DFT results

## Au2MgMn [Fm-3m]
r2SCAN results
volume: 17 Å³ per atom

## C4Cu4N4S3Se [R3m]
PET-OMat-S (machine-learned potential) results
formation energy: 0.1 eV per atom

## CdF7MoTl [Cmcm]
r²SCAN+U results
magnetisation: 0.15 T

## P10Zn7 [Fdd2]
r2SCAN results
electron effective mass: 0.52 electron masses

## AuFeO4 [I41md]
r²SCAN+U results
mean Bader charge (Fe): 1.98 e
mean Bader charge (Au): 1.75 e
mean Bader charge (O): -0.93 e

## AgFO2 [P21]
r²SCAN+rVV10 shifted to the HSE06 gap results
refractive index at 589 nm (at 41° from a): 2.56
refractive index at 589 nm (along b): 3.11
refractive index at 589 nm (at 30° from c): 4.06

## non-crystalline Te0.78P0.13Se0.09
r²SCAN+rVV10 results
remark: a learned potential made the glass
density: 5.378 g/cm³
Young's modulus: 19.311 GPa
mean coordination: 2.350
mean bond length: 2.714 Å
formation energy: 0.126 eV/atom

## F2I4Rb2U [C2/m]
HSE06 results
calculated band gap: 3.3 eV

## MoO(PO4) [Cc]
r²SCAN+U results
isochoric specific heat at 298 K: 0.549 J/(g K)

## AlAs2LiNa2 [Cmce]
r2SCAN results
field gradient Vzz (Li): 0.01 ×10²¹ V/m²
field gradient's asymmetry (Li): 0.94
quadrupole coupling size (Li): 0.0093 MHz
highest NQR line (Li): 0.0053 MHz
field gradient Vzz (Al): -0.17 ×10²¹ V/m²
field gradient's asymmetry (Al): 0.28

## takedaite (tricalcium borate), germanium at the boron position (Ge_{B})
r²SCAN with HSE06 band edges results
remark: further charges may be stable
transition level above valence band (+1/0): 2.39 eV
transition level below conduction band (+1/0): 4.36 eV
transition level above valence band (0/-1): 3.21 eV
transition level below conduction band (0/-1): 3.55 eV

## AlMo2Rh [P4/mmm]
OFR2 results
formation energy: -0.2 eV per atom

## (107) Co2Pt3 surface [I4/mmm]
r2SCAN results
work function: 5.1 eV

## (010) AsIn5N2Sb2 surface [Cm], 6.0 Å film
HSE06 results
surface electron affinity: 4.2 eV

## Cu2Hf3Zn9 [Immm]
r2SCAN results
resistivity times mean free path along worst axis: 21.8 ×10⁻¹⁶ Ω m²

## Ge2As2O7 [P-1]
r2SCAN results
electrons per atom (filled shells, Ge 4s): 0.6
band centre from the valence band top (filled shells, Ge 4s): -7.98 eV
electrons per atom (filled shells, Ge 4p): 1.0
band centre from the valence band top (filled shells, Ge 4p): -4.64 eV
electrons per atom (filled shells, As 4s): 1.4
band centre from the valence band top (filled shells, As 4s): -6.47 eV

## Mg5Se4Te [I-4m2], at 300 K
r²SCAN+rVV10 results
frequency below which heat is carried (50%): 50 cm-1
frequency below which heat is carried (90%): 97 cm-1

## Pt2Cu, (001) film, about 11 Å thick, with Pd for the outermost Pt
LDA results
density of states within about 0.2 eV of the Fermi level: 1.271 states/eV per atom

## columbium carbide (NbC) [P-6m2]
SCAN results
volume: 12 Å³ per atom
lab value: NbC (Fm-3m): volume 11.16 Å³/atom (diffraction)

## corundum (aluminum(III) oxide)
r2SCAN results
electronic permittivity: 3.06
ionic permittivity: 6.88
refractive index: 1.75
birefringence: 0.009
reflectance below the gap: 0.074
electronic polarisability: 4.13 Å³ per formula unit
lab value: electronic permittivity 3.1 (single crystal, 300 K), refractive index 1.77 (corundum, 298 K), size of the birefringence 0.008 (corundum, single crystal, visible)

## MoO3 [Cmcm]
r2SCAN results
electron density of states mass: 1.3 m_e
effective density of conduction states at 300 K: 3.7e+19 per cm³
distance to the next conduction band: 0.10 eV
hole mass: 1.7 m_e
hole density of states mass: 5.1 m_e
effective density of valence states at 300 K: 2.9e+20 per cm³

## Mg14ZnCoO16 [Pmmm]
r²SCAN+U results
distance to the next valence band of its spin: 0.19 eV

## AgInSe4Zn2 [I-42m], -3% biaxial strain in the (001) plane
SCAN0 results
calculated smallest direct gap: 2.362 eV
energy relative to the unstrained cell: 9.388 meV/atom
mean in-plane stress, positive in tension: -2.072 GPa

## MgCo5(P2O7)4 [P-1]
r²SCAN+U results
volume: 13 Å³ per atom

## BaCuScTe2Se [Cmcm], Zr on Sc's site
r²SCAN+rVV10 with HSE06 band edges results
remark: further charges may be stable
unpaired electrons (charge +1): 0.00
unpaired electrons (charge 0): 1

## CaAlIrO6 [P-31c]
r2SCAN results
bulk modulus: 115 GPa

## Th2S3 [Pnma]
r2SCAN results
plasma frequency: 1.79 eV
rms Fermi velocity: 2.62 ×10⁵ m/s
resistivity times mean free path: 43.6 ×10⁻¹⁶ Ω m²
lowest plasma frequency: 1.32 eV
highest plasma frequency: 2.23 eV
resistivity times mean free path along best axis: 32.1 ×10⁻¹⁶ Ω m²

## BeSiZr [P63/mmc], electron carriers
HSE06+SOC results
Seebeck coefficient at 900 K (doping 1e+18 per cm³): -17 μV/K
Seebeck coefficient at 900 K (doping 1e+19 per cm³): -18 μV/K
Seebeck coefficient at 900 K (doping 1e+20 per cm³): -23 μV/K
Seebeck coefficient at 900 K (doping 1e+21 per cm³): -56 μV/K

## glycine sodium nitrate (Na(C2H5O2N)(NO3)) [Cc]
r2SCAN results
mean phonon frequency (Na): 160 cm-1
mean phonon frequency (C): 896 cm-1
mean phonon frequency (O): 456 cm-1
mean phonon frequency (N): 827 cm-1
mean phonon frequency (H): 1746 cm-1

## AlN3SiSr [P21]
HSE06+BSE results
binding energy of the lowest direct exciton: 0.384 eV
refractive index at 589 nm with excitons: 2.281

## SrCrF4 [I4/mcm], neutral Cr-on-Sr antisite, 24-atom cell
HSE06 results
calculated widest gap near the Fermi level: 3.710 eV
calculated gap between filled and empty levels: 3.710 eV
net spin moment of the cell: 20 μB
largest spin moment on one atom: 3.423 μB

## CuF8NaNi2 [Cmmm]
r²SCAN+U results
electron effective mass: 2.10 electron masses